Calculated properties

1. C3H8CuN2O4 in P21/c: r²SCAN+rVV10 atomic volume 8.4 Å3/atom; vs measured: volume = 8.81 Å³/atom (100 K, diffraction)